Simulation summary

Compound, Symmetry, Method, Volume per atom [Å^3/atom], observed
SrZn2Sb2, P-3m1, PET-MAD-S 1.6 (machine-learned potential), 27, volume 27.06 Å³/atom (diffraction)